First-principles data

According to r2SCAN+rVV10, lanthanum sulfide (La2S3) [R-3c, No. 167] has a volume of 29.4 Å3/atom. When La2S3 (Pnma) is measured, the volume is 25.78 Å³/atom (diffraction).
At the PBEsol level, rock-salt NaBr [Fm-3m, No. 225] (+2% uniaxial strain parallel to [110]) shows a lowest q = 0 optical phonon frequency ν_opt (minus sign if imaginary) of 130.6 cm-1.
According to r2SCAN with spin–orbit coupling, indium tin selenide (In2SnSe) [I-42d, No. 122] (remark: The undoped crystal's own electrons and holes change the coefficient by 10 μV/K or more up to 10¹⁹ per cm³ at 300 K, up to 10²⁰ at 600 K and up to 10²⁰ at 900 K, and the second set's often at heavier doping and lower temperature too. Those values, of which some even have their sign reversed, hang on the gap, and on giving electrons and holes the same relaxation time. r2SCAN can close a real gap) has a σ/τ at zero doping and T = 300 K of 0.69 ×10¹⁸ per Ω m s, a σ/τ at zero doping and T = 600 K of 1.7 ×10¹⁸ per Ω m s and a σ/τ at zero doping and T = 900 K of 3.1 ×10¹⁸ per Ω m s.
At the r2SCAN+rVV10 level, sodium lithium uranium selenide (Na3LiU2Se6) [C2/m, No. 12] shows a minimum uranium–selenium bond distance d_min of 2.82 angstrom, a minimum lithium–selenium bond distance d_min of 2.90 angstrom and a minimum sodium–selenium bond distance d_min of 2.95 angstrom.
According to r²SCAN, ε-Ti2N has a plasma frequency of 3.94 eV, a r.m.s. Fermi speed of 4.02 ×10⁵ m/s, a ρλ of 13.0 ×10⁻¹⁶ Ω m², a lowest plasma frequency ωp of 3.14 eV, a plasma frequency along the direction where it is highest of 5.19 eV and a resistivity × MFP along the best axis of 7.43 ×10⁻¹⁶ Ω m².
At the r²SCAN level, calcium vanadium nitride (Ca2VN3) [C2/c, No. 15] shows an rms displacement of Ca along the a axis at 298 K of 0.103 angstrom, a root-mean-square displacement of calcium atoms along b at 298 K of 0.077 angstrom, an rms vibrational amplitude of calcium in the c direction at 298 K of 0.078 angstrom, an rms displacement of V along the a axis at 298 K of 0.064 angstrom, a root-mean-square displacement of vanadium atoms along b at 298 K of 0.063 angstrom and an rms vibrational amplitude of vanadium in the c direction at 298 K of 0.061 angstrom.
According to r2SCAN+rVV10, amorphous Hf67Si28Al5 oxynitride with 50% N (remark: a learned potential made the glass) has a density d of 7.84 g cm⁻³.
At the HSE06 with spin–orbit coupling level, the In0.25Ga0.75As0.75Sb0.25/Mg0.5Zn0.5Se interface (substrate: InP(110)) shows a valence band offset of In0.25Ga0.75As0.75Sb0.25 with respect to Mg0.5Zn0.5Se of 1.625 eV, a computed Eg(In0.25Ga0.75As0.75Sb0.25) of 0.526 eV and a computed Eg(Zn0.5Mg0.5Se) of 2.693 eV.
According to PBEsol, Rh2Fe2SrBaP4 [C222, No. 21] has an enthalpy of formation of -0.96 eV atom⁻¹.
According to r2SCAN with spin–orbit coupling, sodium lanthanum actinium sulfide (Na2LaAcS4) [P2/m, No. 10] has a SOC-corrected r2SCAN band gap of 2.91 eV.
According to r²SCAN, FeCo2Al4 intermetallic [I4/mmm, No. 139] has an imaginary part of the dielectric constant due to interband transitions at 3 eV of 8.0 and an imaginary part of the dielectric constant due to interband transitions at 5 eV of 11.
At the r2SCAN+rVV10 level, Im-3m Ta(100) on P-62m SrP(10-10) shows a shortest nearest-neighbor distance across the interface of 2.43 angstrom and an interface dipole barrier of 1.61 eV.
According to r²SCAN, ordered Ge0.4375Si0.5625 [Pm, No. 6] (calculated at 300 K) has a lattice thermal conductivity (κl) along [100] of 28 W m-1 K-1, a phonon thermal conductivity along b of 48 W m-1 K-1 and a c-axis lattice thermal conductivity of 33 W m-1 K-1.
At the HSE06 with spin–orbit coupling level, CaIr2B2 [Fddd] shows an intrinsic Seebeck coefficient at room temperature with DOS scattering of 3 uV/K, an intrinsic Seebeck coefficient at 600 K with DOS scattering of 5 uV/K and an intrinsic Seebeck coefficient at 900 K with DOS scattering of 7 uV/K.
At the strained cells' stresses (r2SCAN) level, ZrCuSiAs-type LaZnAsO [P4/nmm] (temperature: 300, bands: hse06, carriers: electrons, doping: 19) shows a longitudinal (P-wave) modulus fed into AMSET of 132 GPa.
According to r2SCAN+rVV10, cesium beryllium chromium sulfide (Cs2BeCrS4) [Fddd, No. 70] has a vibrational free energy F_vib at T = 50 K of 39 meV/atom, a vibrational free energy F_vib at T = 100 K of 33 meV/atom, a vibrational free energy F_vib at T = 200 K of 12 meV/atom, a vibrational free energy F_vib at T = 298 K of -19 meV/atom, a vibrational free energy F_vib at T = 600 K of -155 meV/atom and a vibrational free energy F_vib at T = 1000 K of -393 meV/atom.
At the r2SCAN+rVV10 level, C14H10BrN3O3S [P-1, No. 2] shows a computed direct gap Eg^dir of 1.83 eV.
At the r²SCAN level, CaH2P2O7 [C2/c, No. 15] shows a specific isochoric heat capacity cv at T = 298 K of 0.781 J g⁻¹ K⁻¹.
According to r²SCAN, ordered Ta1.5Nb1.5Sn [Pmm2, No. 25] has a ρ × λ (worst axis) of 13.0 ×10⁻¹⁶ Ω m².
According to r²SCAN, the (1 1 0) face of Ti2Gd2O7 pyrochlore (a half layer of GdTi termination above 2 O) has an outward shift δz of outer Ti atoms with respect to mid-slab of -0.17 angstrom and an outward shift δz of outer Gd atoms with respect to mid-slab of -0.08 angstrom.
According to PBEsol, Rh2YB2C [I4/mmm, No. 139] has a mean density of states in a window of roughly ±0.2 eV centred on EF of 0.340 states/eV per atom.
According to r2SCAN+rVV10, cesium magnesium zinc sulfide (Cs2MgZn2S4) [C2/m, No. 12] has a magnitude of e²qQ/h at the Mg site of 12.0 MHz, a highest zero-field quadrupole resonance frequency of the Mg nuclei of 3.59 MHz, an electric field gradient Vzz at Zn of -3.75 ×10²¹ V/m², a zinc electric field gradient (EFG) asymmetry parameter of 0.89, a magnitude of e²qQ/h at the Zn site of 11.1 MHz and a highest zero-field quadrupole resonance frequency of the Zn nuclei of 2.98 MHz.
At the r2SCAN+rVV10 with HSE06 band edges level, a NiSi2(111) (Fm-3m)/Er2O2Se(0001) (P-3m1) Schottky contact (remark: this method failed a lab check: a barrier's change between two metals on one substrate; 4f levels left out) shows an n-type Schottky barrier height of 0.230 eV and a p-type Schottky barrier height of 2.74 eV.
According to r²SCAN, bismuth tantalum oxide (Bi7Ta3O18) [P1, No. 1] has an enthalpy of formation of -2.02 eV atom⁻¹.